DFT results

Ga4NiCo3 (space group P4/mmm)
functional: r2SCAN+SOC
mL(Ni) with spins along the a direction: 0.006 μB

BaPd6As4 (space group P-6m2)
functional: r²SCAN
absorption cross section per unit volume of a small sphere in water from 400 to 700 nm: 22 μm²/μm³
absorption cross section per unit volume of a small sphere in water from 700 to 1350 nm: 6.2 μm²/μm³

RhNi2Ti3 (space group P4/mmm)
functional: r²SCAN
net magnetic moment μ: 0.13 Bohr magnetons per atom

Ba2Pd5P4 (space group Fmmm)
functional: r²SCAN
L* value: 72
CIELAB a* (+ red, − green): -3
CIELAB b* (+ yellow, − blue): 8
C*ab: 9

V2Ni (space group Fmmm), +1% biaxial strain in the (010) plane
functional: r²SCAN
remark: doubtful
a-axis length: 3.270 Å

B4 zinc monoxide, Si–N defect pair (Si_Zn–N_O)
functional: HSE
M_tot (q = +1): 0 μB

hilgardite-type Pb2B5O9I
functional: HSE
calculated direct gap Eg^dir: 4.15 eV
calculated band gap including spin-orbit coupling: 3.41 eV
calculated direct gap Eg,dir with spin-orbit coupling included: 3.45 eV

BiCoLa3 (space group Pnma)
functional: r2SCAN+rVV10
Bi NQCC (absolute value): 77.8 MHz
max. NQR freq. (Bi): 12.8 MHz

Pb4AgO4Cl (space group P4/n)
functional: r2SCAN+rVV10
energy above the convex hull: 11 meV atom⁻¹
atomisation energy per atom: 3.99 eV/atom
calculated density: 8.27 g/cm^3
formation energy per atom including spin-orbit coupling: -1.067 eV/atom

trilithium vanadate (space group Pmn2_1)
functional: r²SCAN
maximum phonon frequency ω_max at the Gamma point (no NAC): 852 1/cm
frequency of the most intense Raman mode in the 700–1400 cm⁻¹ range: 842 1/cm
Raman scattering efficiency of the strongest peak in the 700–1400 cm⁻¹ range: 146.9 10⁻⁹ per cm and steradian
Raman area ratio A_peak/A_total (strongest peak within 700–1400 cm⁻¹ over full spectrum): 43 %
total Raman dS/dΩ (non-LO modes, 700–1400 cm⁻¹): 192.9 10⁻⁹ per cm and steradian
experiment: highest zone-centre phonon = 884 cm⁻¹ (powder, infrared absorption)

InMg2C (space group Cmmm)
functional: r²SCAN
formation enthalpy: 0.12 eV/atom

Ba2K2SCl4 (space group I4/mmm)
functional: r²SCAN
net magnetic moment μ: 0.00 Bohr magnetons per atom

sodium tetrabromogallate (space group Pnma)
functional: r2SCAN+rVV10
B0: 12 GPa

Ga3Pt4MgY2 (space group P-4m2)
functional: r²SCAN
number of electrons in occupied 4p states per Ga atom: 2.5
Ga 4p-band center vs. EF (occupied states): -3.53 eV

AlIrRuHf (space group F-43m), uniaxial strain ε = +2% along [111]
functional: GGA-PBEsol
lowest zone-centre optic mode frequency (negative when imaginary): 164.2 1/cm

C14H18N2O4S (space group P-1)
functional: r2SCAN+rVV10
energy above the convex hull: 224 meV atom⁻¹
atomisation energy per atom: 4.69 eV/atom
calculated density: 1.52 g/cm^3

melt-quenched amorphous Ga2O3, substitutional H on the O site, site-averaged, EF at the VBM, chemical potentials referenced to molecular H2 and O2
functional: r²SCAN
remark: the same calculation in HSE06 failed its lab check; a learned potential made the glass
defect formation energy (q = +1): 1.64 eV
defect formation energy (q = 0): 5.26 eV
defect formation energy (q = -1): 7.49 eV

strontium nitride bromide (space group R-3m), holes
functional: r2SCAN+SOC
remark: The holes are so heavy that they may hop rather than move in bands, which the calculation assumes
max. power factor/τ (T = 300 K): 15 ×10¹⁰ W/(m K² s)
max. power factor/τ (T = 600 K): 22 ×10¹⁰ W/(m K² s)
max. power factor/τ (T = 900 K): 25 ×10¹⁰ W/(m K² s)

CuAsS (space group Pnma), temperature: 300
functional: Boltzmann equation in PET-MAD, on a structure that the potential relaxed and DFT didn't
proportion of lattice thermal conductivity due to interband phonon tunnelling at room temperature (Boltzmann transport, machine-learned interatomic potential): 1.60 %
relative weight of the four-phonon channel in the scattering of phonons that carry heat, from MLIP-based Boltzmann transport at room temperature: 14.5 %
phonon MFP at 50% of cumulative κL at room temperature from the Boltzmann transport equation with an MLIP: 112.1 nm
a-axis lattice thermal conductivity at room temperature (BTE, machine-learned potential): 5.98 W/(m K)
BTE-calculated LTC along the b axis at room temperature using a machine-learning force field (MLFF): 9.22 W/(m K)
lattice contribution to the c-axis thermal conductivity at room temperature from Boltzmann transport theory with a machine learning potential (MLP): 7.30 W/(m K)

CeLi2Cl6 (space group P4_2/mnm)
functional: r²SCAN
calculated density: 2.77 g/cm^3
E_hull (compound itself excluded from the hull): 4 meV atom⁻¹
atomisation energy per atom: 3.81 eV/atom

Al6Ba4O12Te (space group I-43m)
functional: HSE
calculated Eg^dir: 3.741 eV

ZnNi2Mg2 (space group Immm)
functional: r²SCAN
Ni NQCC (absolute value): 16.0 MHz
max. NQR freq. (Ni): 8.02 MHz
principal EFG component Vzz at the Zn site: 8.01 ×10²¹ V/m²
EFG asymmetry parameter η at the Zn site: 0.88
Zn NQCC (absolute value): 23.6 MHz
max. NQR freq. (Zn): 6.38 MHz

Ga3Zn3Hf2 (space group Pmmm)
functional: r²SCAN
principal EFG component Vzz at the Hf site: -1.10 ×10²¹ V/m²
EFG asymmetry parameter η at the Hf site: 0.56
Hf NQCC (absolute value): 90.0 MHz
max. NQR freq. (Hf): 18.7 MHz

NiZrHf2 (space group P4/mmm)
functional: r²SCAN
formation enthalpy: -0.19 eV/atom